[r2SCAN] Sr3Pd7Sb2 in P2/m: DOS at the Fermi level (SOC included) = 0.36 per eV per atom
[r2SCAN+rVV10] CuTe2 (copper ditelluride) in Pnnm: dNN(Cu–Te) = 2.72 Å
[r2SCAN] Ca4In2O in I41/amd, neutral V_In defect, at the In-rich extreme: E_f (unrelaxed) = 2.60 eV
[BEEF-vdW] spinel cobalt(II,III) oxide: bulk modulus K = 193 GPa; vs lab value: bulk modulus 190.5 GPa (polycrystal, 295 K, resonant ultrasound spectroscopy)
[r2SCAN+rVV10] Ge4As2Te7(0001) (R-3m) with a TiAl3(101) (I4/mmm) overlayer: shortest nearest-neighbour distance across the interface = 2.67 Å, interface dipole Δ = 0.0392 eV
[PBEsol] Hf2GeN4 in I-42d, +2.4% uniaxial strain along [001]: static dielectric constant κ = 30.3
[LDA] YAgSe2 in C2/m, +1% biaxial strain in the (010) plane: cell volume per atom = 24.6 Å^3/atom
[r2SCAN+rVV10 shifted to the HSE06 gap] Sr2PbTe3 in Immm: calculated absorption onset relative to the band gap = 0.00 eV, E_onset (direct absorption, α = 10/μm) = 2.24 eV, linear absorption coefficient (direct transitions, 589 nm) = 0.00 per μm, η_max of an ideal 0.5 μm thick solar cell (direct transitions only) = 18.4 %
[r2SCAN] KNaCa2Cl2Br4 in Amm2: average bond length from Na to its 8 closest atoms = 3.230 Å
[r2SCAN+U] Ni8ScB15O32 in P1: formation energy per atom = -2.26 eV per atom
[r2SCAN] NiCu47Sn16 in Cm, dilute Ni impurity: dopant heat of solution ΔH_sol = -0.20 eV, enthalpy of solution of the dopant at saturation = 0.27 eV, dopant relaxation volume = -2.4 Å³, binding energy of the impurity-vacancy pair = 0.04 eV
[r2SCAN+rVV10 with HSE06 band edges] Ba2AsSe3Br in Pnma, V_Se defect, 8d site (0.21, 0.0, 0.42), growth conditions most favorable to the defect (remark: further charges may be stable): formation energy E_f of the defect with charge +2 for a Fermi level at the top of the valence band = -0.28 eV, formation energy E_f of the defect with charge +1 for a Fermi level at the top of the valence band = 0.31 eV, formation energy E_f of the defect with charge 0 for a Fermi level at the top of the valence band = 1.24 eV
[HSE06] MgZrHg in P4/nmm (remark: without LO-TO splitting): highest Γ-point phonon frequency = 224 cm-1
[HSE06] Cs2PtTe4Se12 in P-4b2: calculated energy band gap = 1.16 eV
[r2SCAN] Rb2Th(BO3)2 in R-3m: valence-band separation Ev1 − Ev2 = 0.31 eV
[r2SCAN] RhSn4 in Ccce: free-carrier plasma frequency = 4.41 eV, root-mean-square Fermi velocity = 6.77 ×10⁵ m/s, product of resistivity and mean free path = 18.7 ×10⁻¹⁶ Ω m², min. plasma freq. = 4.03 eV, ωp,max = 4.63 eV, resistivity scaling figure of merit ρλ for the best axis = 16.9 ×10⁻¹⁶ Ω m²
[r2SCAN] Ag2Au2Ga in Cmcm: DOS at the Fermi level (SOC included) = 0.32 per eV per atom
[r2SCAN+rVV10] Sb2S3(100) (Pnma) with a Cu3Au(100) (Pm-3m) overlayer: shortest nearest-neighbour distance across the interface = 2.26 Å, interface dipole Δ = -0.14 eV
[diffusion Monte Carlo on cohesion (with LDA's fixed nodes, against r2SCAN)] kyanite (Al2SiO5): diffusion Monte Carlo correction to the cohesive energy = -0.01 eV per atom
[RPA+ on r2SCAN's orbitals] zinc blende boron arsenide, migration of the Ge_B–V_B pair, charge state -2 (remark: r2SCAN's gap at that k-point is only 0.44 eV in one structure, and the RPA is unsure at small gaps; r2SCAN's own value at that k-point differs by 0.45 eV from that with the cell's usual sampling, so the defect's levels disperse or its state differs; this method missed its lab check): migration energy for three-dimensional diffusion = 3.76 eV
[r2SCAN] VCr3 in Fm-3m: average vanadium spin moment with its induced spin polarisation included = 1.68 μB
[r2SCAN+rVV10] C18H12F2O6 in P21/c: energy above the ground-state hull = 331 meV atom⁻¹, cohesive energy = 5.22 eV per atom, ρ = 1.63 g cm⁻³
[r2SCAN] Zr4InGeN2 in P-6m2: lightness in the CIE L*a*b* color space = 78, color coordinate a* = 1, color parameter b* = 0.00, chroma C* = 1
[HSE06] PbTi3O7 in Cm: high-frequency dielectric constant = 5.20, lowest zone-center optical phonon frequency = 43 cm-1, maximum zone-center phonon frequency with LO-TO splitting = 983 cm-1
[MACE-MPA-0 (machine-learned potential)] Sc3Ni2Ag in P4/mmm: frequency of the lowest Γ-point optical mode (negative values denote imaginary frequencies) = 71.80 cm-1
[r2SCAN] Tb2Ir3Ge5 in Ibam: bulk modulus K = 154 GPa
[r2SCAN] BaSrF4 in P4/mmm, at a temperature of 300 K: frequency below which phonons contribute 50% of κL = 55 cm-1, frequency below which phonons contribute 90% of κL = 184 cm-1
[r2SCAN+rVV10] amorphous C56Si44 at 2.352 g/cm³ (remark: a learned potential made the glass; this method failed its lab check; its conductivities tend to be low): κAF at 600 K = 1.27 W m-1 K-1
[r2SCAN] HfZrO4 (HZO) in Pc, W_Hf-Al_Zr associate, ordered alloy (remark: some electrons of Al_Zr–W_Hf(-4) may be the host's own; some electrons of W_Hf(-3) may be the host's own): binding energy Eb for Al_Zr^{-} + W_Hf^{3-} → (Al_Zr-W_Hf)^{4-} (positive = bound) = -0.18 eV
[r2SCAN + spin-orbit coupling] La2TiAu3Ge4 in P-4m2: m_orb(La) for M ∥ [110] = -0.002 μB
[r2SCAN] La4RuIr2 in C2/m: La 5d electron count per atom (filled states) = 2.2, barycentre of the filled part of the La 5d band referenced to the Fermi energy = -2.23 eV, La 4f electron count per atom (filled states) = 0.2, barycentre of the filled part of the La 4f band referenced to the Fermi energy = -1.86 eV, Ru 4d electron count per atom (filled states) = 7.4, barycentre of the filled part of the Ru 4d band referenced to the Fermi energy = -1.90 eV
[r2SCAN] C15 MgCu2: most intense Raman peak = 247 cm-1